Computed values

crystal & space group & system & experiment & functional & remark & result \\
\hline
orthorhombic PbFe₂HfO₆ & Amm2 & V_O⁰ (next to 2 Fe and 1 Hf), supercell size: 30 atoms & - & GGA-PBEsol & not the ground state & calculated widest gap near the Fermi level 0.238 eV; calculated gap between filled and empty levels 0.238 eV \\
monoclinic Cs₃Cd₃SCl₅Br₃ & Cm & pair arrangement: intermediate & - & GW (G₀W₀@r2SCAN) & - & calculated widest gap near the Fermi level 2.324 eV; calculated gap between filled and empty levels 2.324 eV \\
delafossite CuGaO2 & R-3m & Te substituting for Cu, 25% Te & undoped CuGaO2 (R-3m): band gap 2.55 eV (powder, optical absorption) & GGA-PBEsol & - & calculated widest gap near the Fermi level 0.410 eV; calculated gap between filled and empty levels 0.000 eV \\
trigonal Pb₂CdSeTe₂ & P3̄m1 & Cd_Pb⁰, supercell size: 24 atoms & - & M05-2X & - & calculated widest gap near the Fermi level 2.784 eV; calculated gap between filled and empty levels 2.784 eV \\
monoclinic YSc₅InN₇ & Cm & S_N (site 3 of 7), 1/28 substitution & - & HSE & - & calculated widest gap near the Fermi level 1.503 eV; calculated gap between filled and empty levels 0.000 eV \\
monoclinic ZnSbI & C2/c & In_Zn, 1/10 substitution & - & HSE06+D3(BJ) & - & calculated widest gap near the Fermi level 0.576 eV; calculated gap between filled and empty levels 0.000 eV \\
orthorhombic AgAsS & Pnma & V_S⁰, supercell size: 48 atoms & - & SOGGA11-X & - & calculated widest gap near the Fermi level 2.807 eV; calculated gap between filled and empty levels 2.807 eV \\
rhombohedral CdZn₅S₆ & R3 & Hᵢ⁰, supercell size: 24 atoms & - & HSE12 & doubtful & calculated widest gap near the Fermi level 1.546 eV \\
monoclinic GeBi₄S₇ & Cm & V_Bi⁰ (site 4 of 4), supercell size: 36 atoms & - & HSE & doubtful & calculated widest gap near the Fermi level 0.703 eV \\
BeCdZn2S4 & Cm & N substituting for S (site 2 of 8), 12.5% N & - & GGA-PBEsol & - & calculated widest gap near the Fermi level 1.626 eV; calculated gap between filled and empty levels 0.000 eV \\
Cd6S2SeTe3 & Cm & - & - & HSE & - & calculated widest gap near the Fermi level 1.366 eV; calculated gap between filled and empty levels 1.366 eV \\
rhombohedral Ga₃Al₄N₇ & R3m & P_N (site 7 of 7), 3.57% P substitution & - & HISS & - & calculated widest gap near the Fermi level 3.006 eV; calculated gap between filled and empty levels 3.006 eV \\
monoclinic zinc diarsenide & - & Ga_Zn (site 1 of 2), 1/16 substitution & undoped ZnAs2 (P21/c): band gap 0.9 eV (298 K) & N12 & - & calculated widest gap near the Fermi level 0.332 eV; calculated gap between filled and empty levels 0.000 eV \\
cubic ordered NaBr₀.₂₅I₀.₇₅ & Pm3̄m & - & - & GGA-PBEsol & - & calculated widest gap near the Fermi level 3.671 eV; calculated gap between filled and empty levels 3.671 eV \\
orthorhombic ordered Cd₀.₂₅Zn₀.₇₅S₀.₇₅Se₀.₂₅ & Amm2 & Te_S (next to 4 Zn), 1/12 substitution & - & HSE & - & calculated widest gap near the Fermi level 2.252 eV; calculated gap between filled and empty levels 2.252 eV \\
monoclinic Sc₃PdAg₃O₈ & C2/m & V_O⁰ (next to 1 Ag, 1 Pd and 2 Sc), supercell size: 30 atoms & - & HLE16 & - & calculated widest gap near the Fermi level 0.703 eV; calculated gap between filled and empty levels 0.703 eV \\
trigonal K₃V₅O₁₄ (potassium pentavanadate) & P31m & P_O (site 1 of 4), 1/28 substitution & - & r2SCAN+D3(BJ) & - & calculated widest gap near the Fermi level 0.895 eV; calculated gap between filled and empty levels 0.000 eV \\
trigonal MgPbSnS₃ & P3m1 & V_Pb⁰, supercell size: 24 atoms & - & r2SCAN+SOC & - & calculated widest gap near the Fermi level 0.544 eV; calculated gap between filled and empty levels 0.544 eV \\
tetragonal SrBe₂PAs & I4mm & - & - & DD-r2SCANH & - & calculated widest gap near the Fermi level 1.311 eV; calculated gap between filled and empty levels 1.311 eV \\
trigonal KMnSbI₆ & P312 & V_I⁰, supercell size: 27 atoms & - & HSE & doubtful & calculated widest gap near the Fermi level 1.490 eV \\
rhombohedral Sb₂Se₂Te & R3̄m & P_Sb, 1/14 substitution & - & N12-SX & - & calculated widest gap near the Fermi level 1.039 eV; calculated gap between filled and empty levels 1.039 eV \\
chalcopyrite-type zinc tin antimonide & - & - & band gap 0.4 eV (chalcopyrite, 298 K) & AK13 & - & calculated widest gap near the Fermi level 0.281 eV; calculated gap between filled and empty levels 0.281 eV \\
InGaS3 & P61 & - & band gap 2.73 eV (imaging spectroscopic ellipsometry) & HSE & - & calculated widest gap near the Fermi level 3.248 eV; calculated gap between filled and empty levels 3.248 eV \\
monoclinic AgGaSTe & Cc & - & - & optB88-vdW & - & calculated widest gap near the Fermi level 0.667 eV; calculated gap between filled and empty levels 0.667 eV \\